Crystal	Case	observed	Theory	Cell volume per atom [A^3/atom]
hexagonal MoSi$_2$	uniaxially strained by -1.5% along [0001]	unstrained MoSi2 (I4/mmm): volume 13.42 Å³/atom (diffraction)	DFT-PBEsol	13.1